At the r2SCAN level, NbP (I4_1md, No. 109) shows a bulk modulus B0 of 195 GPa. In experiments on NbP (I41md), the bulk modulus is 207 GPa (synchrotron XRD in a diamond anvil cell). According to r2SCAN, Sn3GeO5 (P2_1, No. 4) has a bulk modulus B0 of 37 GPa.